First-principles data

Mg1 Nb2 O6 (space group Pbcn, #60) (at T = 600 K) was studied in r2SCAN, where its a-axis lattice thermal conductivity equals 2.9 W/m-K, its lattice thermal conductivity along the b axis equals 2.7 W/m-K and its κ_ph ∥ c equals 4.3 W/m-K.
Within r²SCAN+rVV10, Ga2TeSe2 (space group I41md) (at 300 K) is found to have a κ_lat of 3.1 W/m-K, a lattice contribution to thermal conductivity in the isotopically pure limit of 3.1 W/m-K, a κ_L at 100 nm grain size of 1.6 W/m-K, a thermal diffusivity of the lattice of 2.2 mm²/s, a constant-volume heat capacity of 1.39 MJ/(m³ K) and a heat-capacity-weighted anharmonic phonon linewidth as a percentage of frequency of 1.1.
N2 Nd4 Te3 (space group Pnma, #62) (at T = 300 K) was studied in r²SCAN+rVV10, where its κ_lat equals 1.2 W/m-K, its lattice contribution to thermal conductivity in the isotopically pure limit equals 1.2 W/m-K, its κ_L at 100 nm grain size equals 0.99 W/m-K, its thermal diffusivity of the lattice equals 0.87 mm²/s, its constant-volume heat capacity equals 1.38 MJ/(m³ K) and its heat-capacity-weighted anharmonic phonon linewidth as a percentage of frequency equals 1.8.
Ga1 Te2 Tl1 (space group I4/mcm, #140) (at T = 300 K) was studied in r²SCAN+rVV10, where its κ_lat equals 0.69 W/m-K, its lattice contribution to thermal conductivity in the isotopically pure limit equals 0.71 W/m-K, its κ_L at 100 nm grain size equals 0.59 W/m-K, its thermal diffusivity of the lattice equals 0.53 mm²/s, its constant-volume heat capacity equals 1.32 MJ/(m³ K) and its heat-capacity-weighted anharmonic phonon linewidth as a percentage of frequency equals 6.9. Experiment gives it a thermal conductivity of 0.5 W/(m K) (TlSe type).
Within r²SCAN+rVV10, K2Te (space group Fm-3m) (at 300 K) is found to have a κ_lat of 2.9 W/m-K, a lattice contribution to thermal conductivity in the isotopically pure limit of 2.9 W/m-K, a κ_L at 100 nm grain size of 1.9 W/m-K, a thermal diffusivity of the lattice of 3.2 mm²/s, a constant-volume heat capacity of 0.91 MJ/(m³ K) and a heat-capacity-weighted anharmonic phonon linewidth as a percentage of frequency of 2.1.
α-PbO2-type SnO2 (space group Pbcn) (at 600 K) was studied in r2SCAN, where its a-axis lattice thermal conductivity equals 12 W/m-K, its lattice thermal conductivity along the b axis equals 11 W/m-K and its κ_ph ∥ c equals 14 W/m-K.
Bi2 Ca1 O6 (space group P3̄1m, #162) (at T = 600 K) was studied in r2SCAN, where its κ_lat equals 3.3 W/m-K, its lattice contribution to thermal conductivity in the isotopically pure limit equals 3.3 W/m-K, its κ_L at 100 nm grain size equals 2.6 W/m-K, its thermal diffusivity of the lattice equals 1.2 mm²/s, its constant-volume heat capacity equals 2.64 MJ/(m³ K) and its heat-capacity-weighted anharmonic phonon linewidth as a percentage of frequency equals 3.4.
K1 La1 Se4 Si1 (space group P2₁, #4) (at T = 600 K) was studied in r²SCAN+rVV10, where its κ_lat equals 0.40 W/m-K, its lattice contribution to thermal conductivity in the isotopically pure limit equals 0.41 W/m-K, its κ_L at 100 nm grain size equals 0.38 W/m-K, its thermal diffusivity of the lattice equals 0.29 mm²/s, its constant-volume heat capacity equals 1.41 MJ/(m³ K) and its heat-capacity-weighted anharmonic phonon linewidth as a percentage of frequency equals 7.8.
La1 Mg2 N4 Ta1 (space group Pmn2₁, #31) (at T = 600 K) was studied in r2SCAN, where its κ_lat equals 4.2 W/m-K, its lattice contribution to thermal conductivity in the isotopically pure limit equals 4.2 W/m-K, its κ_L at 100 nm grain size equals 2.8 W/m-K, its thermal diffusivity of the lattice equals 1.6 mm²/s, its constant-volume heat capacity equals 2.55 MJ/(m³ K) and its heat-capacity-weighted anharmonic phonon linewidth as a percentage of frequency equals 2.6.
Within r2SCAN, Ca1 Mn1 Se2 (space group R3̄m, #166) (at T = 300 K) is found to have an a-axis lattice thermal conductivity of 2.5 W/m-K, a lattice thermal conductivity along the b axis of 2.5 W/m-K and a κ_ph ∥ c of 3.1 W/m-K.
Within r²SCAN+U, B2 Cr1 O6 Y1 (space group R3̄, #148) (at T = 300 K) is found to have a κ_lat of 12 W/m-K, a lattice contribution to thermal conductivity in the isotopically pure limit of 12 W/m-K, a κ_L at 100 nm grain size of 7.3 W/m-K, a thermal diffusivity of the lattice of 4.8 mm²/s, a constant-volume heat capacity of 2.53 MJ/(m³ K) and a heat-capacity-weighted anharmonic phonon linewidth as a percentage of frequency of 1.2.
Within r²SCAN+rVV10, In2 Sb4 Sn1 Zn1 (space group I4̄2m, #121) (at T = 300 K) is found to have an a-axis lattice thermal conductivity of 11 W/m-K, a lattice thermal conductivity along the b axis of 11 W/m-K and a κ_ph ∥ c of 11 W/m-K.
Al2 Bi1 Se4 (space group P4/nnc, #126) (at T = 600 K) was studied in r²SCAN+rVV10, where its a-axis lattice thermal conductivity equals 1.2 W/m-K, its lattice thermal conductivity along the b axis equals 1.2 W/m-K and its κ_ph ∥ c equals 2.5 W/m-K.
Within r²SCAN+rVV10, BaSrMgS3 (space group Pnma) (at 600 K) is found to have a κ_lat of 1.2 W/m-K, a lattice contribution to thermal conductivity in the isotopically pure limit of 1.2 W/m-K, a κ_L at 100 nm grain size of 1.0 W/m-K, a thermal diffusivity of the lattice of 0.78 mm²/s, a constant-volume heat capacity of 1.57 MJ/(m³ K) and a heat-capacity-weighted anharmonic phonon linewidth as a percentage of frequency of 4.4.
Within r²SCAN+U, Ba3CoTa2O9 (space group P-3m1) (at 600 K) is found to have a κ_lat of 3.0 W/m-K, a lattice contribution to thermal conductivity in the isotopically pure limit of 3.0 W/m-K, a κ_L at 100 nm grain size of 2.5 W/m-K, a thermal diffusivity of the lattice of 1.0 mm²/s, a constant-volume heat capacity of 2.84 MJ/(m³ K) and a heat-capacity-weighted anharmonic phonon linewidth as a percentage of frequency of 3.8.
Within r2SCAN, TbInO3 (space group P63cm) (at 300 K) is found to have a κ_lat of 13 W/m-K, a lattice contribution to thermal conductivity in the isotopically pure limit of 13 W/m-K, a κ_L at 100 nm grain size of 5.9 W/m-K, a thermal diffusivity of the lattice of 5.5 mm²/s, a constant-volume heat capacity of 2.37 MJ/(m³ K) and a heat-capacity-weighted anharmonic phonon linewidth as a percentage of frequency of 1.8.
B1 O3 Tl3 (space group P6₃/m, #176) (at T = 300 K) was studied in r2SCAN, where its a-axis lattice thermal conductivity equals 0.73 W/m-K and its lattice thermal conductivity along the b axis equals 0.73 W/m-K.
Within r2SCAN, Cu3 Nb2 O8 (space group P1̄, #2) (at T = 300 K) is found to have an a-axis lattice thermal conductivity of 3.9 W/m-K, a lattice thermal conductivity along the b axis of 2.9 W/m-K and a κ_ph ∥ c of 4.0 W/m-K. Experiment gives Cu3 Nb2 O8 (P-1) a thermal conductivity of 6.1 W/(m K) (polycrystal, 95% dense, 295 K, xenon flash).
C1 N2 Nd2 O2 (space group P3̄m1, #164) (at T = 300 K) was studied in r2SCAN, where its a-axis lattice thermal conductivity equals 11 W/m-K, its lattice thermal conductivity along the b axis equals 11 W/m-K and its κ_ph ∥ c equals 5.3 W/m-K.
Al1 La3 S7 V1 (space group P6₃, #173) (at T = 300 K) was studied in r2SCAN, where its κ_lat equals 2.2 W/m-K, its lattice contribution to thermal conductivity in the isotopically pure limit equals 2.3 W/m-K, its κ_L at 100 nm grain size equals 1.5 W/m-K, its thermal diffusivity of the lattice equals 1.4 mm²/s, its constant-volume heat capacity equals 1.64 MJ/(m³ K) and its heat-capacity-weighted anharmonic phonon linewidth as a percentage of frequency equals 1.4.
Within r²SCAN+U, F6 Mg2 Mn1 (space group P3̄1m, #162) (at T = 300 K) is found to have a κ_lat of 8.1 W/m-K, a lattice contribution to thermal conductivity in the isotopically pure limit of 8.2 W/m-K, a κ_L at 100 nm grain size of 6.1 W/m-K, a thermal diffusivity of the lattice of 2.7 mm²/s, a constant-volume heat capacity of 2.98 MJ/(m³ K) and a heat-capacity-weighted anharmonic phonon linewidth as a percentage of frequency of 1.7.
Within r²SCAN+U, MnSnTeO6 (space group P-31c) (at 300 K) is found to have a κ_lat of 7.8 W/m-K, a lattice contribution to thermal conductivity in the isotopically pure limit of 7.9 W/m-K, a κ_L at 100 nm grain size of 5.0 W/m-K, a thermal diffusivity of the lattice of 3.1 mm²/s, a constant-volume heat capacity of 2.51 MJ/(m³ K) and a heat-capacity-weighted anharmonic phonon linewidth as a percentage of frequency of 1.3.
Within r2SCAN, Mg2GaO2(BO3) (space group Pbam) (at 300 K) is found to have a κ_lat of 12 W/m-K, a lattice contribution to thermal conductivity in the isotopically pure limit of 12 W/m-K, a κ_L at 100 nm grain size of 8.2 W/m-K, a thermal diffusivity of the lattice of 4.0 mm²/s, a constant-volume heat capacity of 2.95 MJ/(m³ K) and a heat-capacity-weighted anharmonic phonon linewidth as a percentage of frequency of 1.4.
Within r2SCAN, Bi1 In1 O6 Te1 (space group P3̄1c, #163) (at T = 600 K) is found to have an a-axis lattice thermal conductivity of 2.3 W/m-K, a lattice thermal conductivity along the b axis of 2.3 W/m-K and a κ_ph ∥ c of 2.0 W/m-K.